First-principles data

When CsAlC2O6 (R-3) is calculated with HSE06+BSE, the binding energy of the lowest direct exciton is 2.976 eV, the energy of the lowest bright exciton is 5.742 eV and the refractive index at 589 nm with excitons is 1.694.
When a Ruddlesden-Popper Ba₂ZrS₄(001)/cubic Si(110) stack, lattice match 2 is calculated with r2SCAN+rVV10, the work of separation is 0.881 J/m², the shortest distance across is 2.18 Å and the interface dipole is -2.04 eV.
We ran r2SCAN+rVV10 on monoclinic Sr₂CaSnSe₄ (P2/m) and found that its elastic constant (C11) is 87.7 GPa, its elastic constant (C12) is 25.8 GPa, its elastic constant (C13) is 37.0 GPa, its elastic constant (C22) is 87.8 GPa, its elastic constant (C23) is 35.9 GPa and its elastic constant (C33) is 80.0 GPa.
We ran r²SCAN on orthorhombic Gd₂MoO₆ (P2₁2₁2₁) and found that its density is 6.98 g/cm³, its energy above competing phases is 36 meV/atom and its cohesive energy is 6.52 eV/atom.
When Li2CdCl2Br2 (Cmmm) (on the lattice of Li2MgCl2Br2) is calculated with PBE0, the calculated smallest direct gap is 5.201 eV.
When Si2ON2 (Cmc21) (temperature: 300, grain: 20) is calculated with Boltzmann equation in PET-MAD, on a structure that the potential relaxed and DFT didn't, the mean lattice thermal conductivity in grains of 20 nm at 300 K by the Boltzmann equation in a learned potential is 15.02 W/(m K).
We ran r2SCAN+SOC on holes in the valence band of triclinic C₆H₁₂O₁₄P₂Zn (P1̄) (remark: The holes are so heavy that they may hop rather than move in bands, which the calculation assumes) and found that its highest power factor over relaxation time (300 K) is 5.1 ×10¹⁰ W/(m K² s), its highest power factor over relaxation time (600 K) is 5.5 ×10¹⁰ W/(m K² s) and its highest power factor over relaxation time (900 K) is 4.5 ×10¹⁰ W/(m K² s).
When Hg4CdF10 (I4/m) is calculated with r²SCAN, the volume is 14.0 Å³ per atom.
We ran vdW-DF-C09 on cubic CaLaAgCu (F4̄3m) and found that its density of states within about 0.2 eV of the Fermi level is 0.698 states/eV per atom and its mean Fermi velocity is 4.299 10⁵ m/s.
We ran r2SCAN+rVV10 on the 121Sb Mössbauer spectrum of La5Si2Sb2 (Cmce) and found that its isomer shift against InSb (Sb) is 1.12 mm/s, its quadrupole coupling (Sb) is -2.02 mm/s, its field gradient Vzz (Sb) is 4.60 ×10²¹ V/m² and its field gradient's asymmetry (Sb) is 0.33.
When orthorhombic Cu₂SiS₃(110) surface (Cmc2₁) (top layer CuSiS₂, then Cu₂S₂, from the bulk band edges) is calculated with r²SCAN, the surface ionization energy is 5.29 eV.
When orthorhombic In₂AlAs₃ (C222₁) is calculated with r²SCAN, the calculated smallest direct gap is 0.869 eV.
We ran MACE-MPA-0 (machine-learned potential) on half-Heusler TiPtSn and found that its volume is 20.1 Å³ per atom. When it is measured, the volume is 19.48 Å³/atom (diffraction).
We ran r2SCAN+rVV10 with HSE06 band edges on the cubic NaBr(110)/hexagonal ZnS(101̄0) [4H polytype] heterointerface and found that its valence offset (film less substrate) is -1.13 eV and its conduction offset (film less substrate) is 0.769 eV.
When CoPt3Ni2Si3 (Imm2) is calculated with r2SCAN+SOC, the density of states within about 0.2 eV of the Fermi level is 0.634 states/eV per atom.
We ran r2SCAN+rVV10 on CuZn(110)/anti-rutile-type Ti₂N(111) and found that its work of separation is 2.46 J/m², its work of adhesion (at most twice the metal's surface energy) is 2.46 J/m², its contact angle is 58.2 degrees and its spacing is 2.23 Å.